1. malayaite (CaSnSiO5): r2SCANh high-frequency dielectric constant ε∞ 3.10, frequency of the lowest-lying optic mode at the zone centre 23 cm^-1, maximum zone-center phonon frequency with LO-TO splitting 1021 cm^-1
2. Ca(N3)2 (calcium azide) in No. 70: r2SCAN high-frequency dielectric constant ε∞ 3.01, lattice contribution to the static dielectric constant 4.13, RI 1.73, birefringence 0.387, sub-gap reflectivity R 0.072, αel 8.81 Å³ per formula unit
3. CsAlCl4 in Pnma: r2SCAN and r2SCAN+rVV10 high-frequency dielectric constant ε∞ 2.47, RI 1.57, birefringence 0.007, sub-gap reflectivity R 0.049, αel 14.6 Å³ per formula unit, largest ωLO among the polar modes 537 cm^-1
4. Cs4CdSb2Cl12 in No. 166: r2SCAN and r2SCAN+rVV10 high-frequency dielectric constant ε∞ 3.33, lattice contribution to the static dielectric constant 5.08, RI 1.82, birefringence 0.003, sub-gap reflectivity R 0.085, αel 62.2 Å³ per formula unit
5. Ca4Mg3H14 in No. 189: HSE06 high-frequency dielectric constant ε∞ 3.99, RI 2.00, birefringence 0.060, sub-gap reflectivity R 0.111, αel 27.3 Å³ per formula unit
6. Hf3Ni4Sb4 in No. 121: r2SCAN high-frequency dielectric constant ε∞ 17.4, lattice contribution to the static dielectric constant 3.60, RI 4.18, birefringence 0.042, sub-gap reflectivity R 0.377, αel 43.9 Å³ per formula unit
7. cubic nickel monoxide: HSE06 high-frequency dielectric constant ε∞ 5.11, RI 2.26, birefringence 0.000, sub-gap reflectivity R 0.149, αel 2.52 Å³ per formula unit [experimental value: electronic permittivity 5.7 (298 K), refractive index 2.27 (bunsenite, rock-salt, at 671 nm), size of the birefringence 0.003 (at 590 nm, thin layer, single antiferromagnetic domain below Néel temperature, optic axis [111], approximate)]
8. RbCdCl3 in Pnma: HSE06 high-frequency dielectric constant ε∞ 2.93, RI 1.71, birefringence 0.039, sub-gap reflectivity R 0.069, αel 12.4 Å³ per formula unit [experimental value: refractive index 1.696 (powder, at 589 nm, middle principal value, grain immersion in white light)]
9. Sc4N2Se3 in C2/m: r2SCAN high-frequency dielectric constant ε∞ 7.61, lattice contribution to the static dielectric constant 11.4, RI 2.76, birefringence 0.145, sub-gap reflectivity R 0.219, αel 28.2 Å³ per formula unit
10. Sr3AlP3 in No. 64: HSE06 high-frequency dielectric constant ε∞ 6.90, RI 2.63, birefringence 0.091, sub-gap reflectivity R 0.201, αel 29.4 Å³ per formula unit
11. rock-salt PbTe in Fm-3m: HSE06 high-frequency dielectric constant ε∞ 22.1, RI 4.71, birefringence 0.000, sub-gap reflectivity R 0.422, αel 14.3 Å³ per formula unit [experimental value: electronic permittivity 32.8 (NaCl type, 300 K), refractive index 5.76 (at 8266 nm)]
12. CaZn2WN4 in No. 31: HSE06 high-frequency dielectric constant ε∞ 5.47, RI 2.34, birefringence 0.036, sub-gap reflectivity R 0.161, αel 15.4 Å³ per formula unit
13. MgNi4O8 in No. 166: HSE06 high-frequency dielectric constant ε∞ 6.60, RI 2.57, birefringence 1.106, sub-gap reflectivity R 0.193, αel 21.0 Å³ per formula unit
14. MgNiF6 in No. 148: r2SCAN+U high-frequency dielectric constant ε∞ 2.93, lattice contribution to the static dielectric constant 2.41, RI 1.71, birefringence 0.043, sub-gap reflectivity R 0.069, αel 8.20 Å³ per formula unit
15. RbGe3NbO9 in No. 188: HSE06 high-frequency dielectric constant ε∞ 2.99, RI 1.73, birefringence 0.081, sub-gap reflectivity R 0.072, αel 21.1 Å³ per formula unit
16. sphalerite-type cadmium telluride: HSE06 high-frequency dielectric constant ε∞ 7.04, RI 2.65, birefringence 0.000, sub-gap reflectivity R 0.205, αel 11.1 Å³ per formula unit [experimental value: electronic permittivity 7.2 (cubic), refractive index 2.67 (below the gap)]
17. La4N2S3 in No. 12: HSE06 high-frequency dielectric constant ε∞ 5.64, RI 2.37, birefringence 0.053, sub-gap reflectivity R 0.166, αel 32.5 Å³ per formula unit
18. GdCuO3 in No. 167: HSE06, on the structure from r2SCAN+U high-frequency dielectric constant ε∞ 9.49
19. scheelite-type calcium molybdate in No. 88, r2SCAN-D4 optimized structure: r2SCAN high-frequency dielectric constant ε∞ 3.78
20. PdO2 (palladium dioxide) in No. 164: HSE06 high-frequency dielectric constant ε∞ 8.86, RI 2.98, birefringence 1.426, sub-gap reflectivity R 0.247, αel 5.76 Å³ per formula unit
21. ScPS4 in P-1: r2SCAN and r2SCAN+rVV10 high-frequency dielectric constant ε∞ 5.49, lattice contribution to the static dielectric constant 3.16, RI 2.34, birefringence 0.455, sub-gap reflectivity R 0.162, αel 18.9 Å³ per formula unit
22. Mn3Cr(PO4)4 in No. 6: r2SCAN+U and HSE06 (remark: has imaginary modes) high-frequency dielectric constant ε∞ 3.54, RI 1.88, birefringence 0.130, sub-gap reflectivity R 0.094, αel 29.5 Å³ per formula unit, largest ωLO among the polar modes 1226 cm^-1
23. BaCaB2O5 in No. 14: HSE06 high-frequency dielectric constant ε∞ 2.73, RI 1.65, birefringence 0.074, sub-gap reflectivity R 0.061, αel 10.8 Å³ per formula unit
24. Ba2(Se2O5)(SeO3) in No. 2: HSE06 high-frequency dielectric constant ε∞ 2.84, RI 1.69, birefringence 0.130, sub-gap reflectivity R 0.065, αel 22.7 Å³ per formula unit